DFT results

| Crystal | Space group | System | Functional | Remark | Result | measured |
|---|---|---|---|---|---|---|
| monoclinic CdSnAsP | Cc | - | r2SCAN+rVV10 | - | first-neighbor distance r(Sn–P) 2.52 Å; first-neighbor distance r(Cd–P) 2.56 Å; first-neighbor distance r(Sn–As) 2.60 Å | - |
| In3Al3Se2Te4 | Cm | +0.5% biaxial strain in the (001) plane | r2SCAN+D3(BJ) | - | average volume per atom 32.3 Å³/atom | - |
| cubic InMgF3 | Pm-3m | - | PET-MAD-S 1.6 (machine-learned potential) | - | lowest zone-centre optic mode frequency (negative when imaginary) 67.87 cm⁻¹ | - |
| rhombohedral ordered Ba0.5Sr0.5F | R-3m | - | BLYP | - | average volume per atom 29.5 Å³/atom | - |
| trigonal Bi2O2S | P-3m1 | - | HSE | - | calculated lowest direct bandgap 2.83 eV; calculated band-gap energy (incl. SOC) 1.83 eV; calculated direct gap Eg,dir with spin-orbit coupling included 1.92 eV | - |
| cubic ZnTe(110) on top of cubic TiPtGe(110) | - | - | r2SCAN+rVV10 | - | separation work 2.03 J/m2; shortest interatomic distance across the interface 2.43 Å; interface dipole potential step ΔV -0.275 eV | - |
| scheelite SrWO4 | I4_1/a | - | GGA-PBE | - | average volume per atom 15.2 Å³/atom | - |
| hexagonal BaPtTe(11-20) slab | P6_3/mmc | 6.9 Å thick layer | r²SCAN | - | E_vac − E_CBM 2.97 eV | - |
| triclinic BiAs2S4 | P1 | electrons | HSE06 + SOC | - | peak τ-scaled power factor σS²/τ at room temperature 6.6 ×10¹⁰ W/(m K² s); peak τ-scaled power factor σS²/τ at 600 K 14 ×10¹⁰ W/(m K² s); peak τ-scaled power factor σS²/τ at 900 K 17 ×10¹⁰ W/(m K² s) | - |
| zirconium-oxygen glass (33.3 at.% Zr and 66.7 at.% O) | - | Bi at the Zr position | HSE | this method failed its lab check; a learned potential made the glass | std. dev. of the +1/0 charge transition level (above VBM, over sites) 0.34 eV; std. dev. of the 0/-1 charge transition level (above VBM, over sites) 0.29 eV; std. dev. of the -1/-2 charge transition level (above VBM, over sites) 0.31 eV; std. dev. of the +1/-1 charge transition level (above VBM, over sites) 0.31 eV | - |
| 2H-MoSe2 | P63/mmc | Se on Mo's site | r2SCAN+rVV10 with HSE06 band edges | further charges may be stable | (0/−1) acceptor level above the valence band 0.75 eV; (0/−1) acceptor level below the conduction band 0.65 eV; (−1/−2) double acceptor level above the valence band 1.34 eV; (−1/−2) double acceptor level below the conduction band 0.05 eV | - |
| Ru2CuAl3 | Amm2 | - | PET-OMat-S (machine-learned potential) | doubtful: it relaxed to a cell whose proportions differ from the given one's by over 8% | lowest zone-centre optic mode frequency (negative when imaginary) 115.3 cm⁻¹ | - |
| orthorhombic Ba2YGeS5 | Cmc2_1 | - | r2SCAN+rVV10 | - | single-crystal elastic constant C11 127 GPa; single-crystal elastic constant C12 30.0 GPa; single-crystal elastic constant C13 31.5 GPa; single-crystal elastic constant C22 63.1 GPa; single-crystal elastic constant C23 30.5 GPa; single-crystal elastic constant C33 56.4 GPa | - |
| Pb2O3 | P21/c | at 12 GPa | SevenNet-0 (machine-learned potential) | - | average volume per atom 14.2 Å³/atom | Pb2O3 (P21/c) at ambient pressure: volume 15.28 Å³/atom (diffraction) |
| monoclinic K4P2O6·4H2O | Cc | - | r²SCAN | - | formation energy relative to the convex hull 37 meV per atom; E_coh per atom 4.09 eV atom⁻¹; density 2.20 g/cm3 | - |
| trigonal CaMn2I6 | P-31m | - | r2SCAN+U+rVV10 | - | formation energy relative to the convex hull 11 meV per atom; density 4.65 g/cm3; DFT+SOC formation energy -1.152 eV atom⁻¹ | - |